Simulation summary

DFT-r2SCAN gives Ti3InN2 (space group P63/mmc) (at 16 gigapascals) an average volume per atom of 11.8 Å^3/atom.
HISS gives Sm2Rh6BC (space group Fm-3m) an average volume per atom of 14.5 Å^3/atom.
DFT-r2SCAN predicts that Mn2CuPb (space group F-43m) has an average volume per atom of 16.7 Å^3/atom.
DFT-r2SCAN predicts that CoNi2Ge2 (space group Pbcm) has an average volume per atom of 12.3 Å^3/atom.
r²SCAN+rVV10 gives Nb4SiTe4 (space group Pbam) an average volume per atom of 26.3 Å^3/atom.
vdW-DF-C09 predicts that dimanganese phosphide (space group P63/mmc) (remark: doubtful: it relaxed to a cell whose proportions differ from the given one's by over 8%) has an average volume per atom of 11.1 Å^3/atom. In experiments on Mn2P (P-62m), the volume is 12.26 Å³/atom (diffraction).
DFT-PBEsol predicts that Cr3Si4 (space group I4/mmm) has an average volume per atom of 11.6 Å^3/atom.
DFT-r2SCAN predicts that NbNi2Pt3Al2 (space group P3m1) has an average volume per atom of 14.4 Å^3/atom.
r²SCAN+rVV10 gives C14H18Cl2N2Pd (space group P-1) an average volume per atom of 9.7 Å^3/atom. Experiment gives it a volume of 10.57 Å³/atom (296 K, diffraction).
DFT-r2SCAN predicts that triiron aluminide (space group Fm-3m) has an average volume per atom of 12.1 Å^3/atom.
DFT-r2SCAN predicts that CaMnF6 (space group R-3) (remark: doubtful: two programs disagree under PBEsol) has an average volume per atom of 13.8 Å^3/atom.
r²SCAN+rVV10 gives Sr3SbBO3 (space group P63/mmc) an average volume per atom of 20.9 Å^3/atom.